| compound | space group | case | theory | remark | result | experiment |
|---|---|---|---|---|---|---|
| trigonal GaInSb$_{2}$ | P3m1 | - | CHGNet 0.3.0 (machine-learned potential) | - | single-crystal elastic constant C11 42.48 GPa; single-crystal elastic constant C12 28.87 GPa; single-crystal elastic constant C13 33.40 GPa; single-crystal elastic constant C33 53.55 GPa; single-crystal elastic constant C44 -2.63 GPa | - |
| Al2O2Se | I4/mmm | - | DFT-PBEsol | doubtful: the cell is unstable against strain in DFT | single-crystal elastic constant C11 242.8 GPa; single-crystal elastic constant C12 159.7 GPa; single-crystal elastic constant C13 42.21 GPa; single-crystal elastic constant C33 190.5 GPa; single-crystal elastic constant C44 -29.30 GPa | - |
| cubic AlAg$_{2}$Ni | F-43m | - | EAM (force field) | - | single-crystal elastic constant C11 62.51 GPa; single-crystal elastic constant C12 96.02 GPa; single-crystal elastic constant C44 36.92 GPa | - |
| trigonal Bi$_{3}$InTl$_{2}$ | P-3m1 | - | PET-OMat-S (machine-learned potential) | - | single-crystal elastic constant C11 47.12 GPa; single-crystal elastic constant C12 37.82 GPa; single-crystal elastic constant C13 27.62 GPa; single-crystal elastic constant C33 42.86 GPa; single-crystal elastic constant C44 -6.31 GPa | - |
| tetragonal ZnSnSe$_{2}$ | P-4m2 | - | DFT (LDA) | doubtful: the cell is unstable against strain in DFT | single-crystal elastic constant C11 55.47 GPa; single-crystal elastic constant C12 29.39 GPa; single-crystal elastic constant C13 49.23 GPa; single-crystal elastic constant C33 85.32 GPa; single-crystal elastic constant C44 -79.81 GPa | - |
| tetragonal Al$_{5}$PtTa$_{2}$ | P4/mmm | - | EAM (force field) | doubtful: it relaxed to a cell whose proportions differ from the given one's by over 8% | single-crystal elastic constant C11 159.9 GPa; single-crystal elastic constant C12 183.0 GPa; single-crystal elastic constant C13 101.7 GPa; single-crystal elastic constant C33 139.2 GPa; single-crystal elastic constant C44 35.54 GPa | - |
| cubic K | Im-3m | at 4 gigapascals | PET-OMAD-S (machine-learned potential) | - | single-crystal elastic constant C11 13.50 GPa; single-crystal elastic constant C12 14.62 GPa; single-crystal elastic constant C44 3.31 GPa | K (Im-3m) at ambient pressure: C11 3.7 GPa (300 K); K (cubic, Im-3m) at ambient pressure: C12 3.14 GPa (single crystal, 295 K), C44 1.88 GPa (single crystal, 295 K) |
| cubic ZrSiO$_{4}$ | F-43m | lattice parameters set to GeSiO$_{4}$ values | MACE-MPA-0+D3(BJ) (machine-learned potential) | - | single-crystal elastic constant C11 196.2 GPa; single-crystal elastic constant C12 247.0 GPa; single-crystal elastic constant C44 -128.4 GPa | - |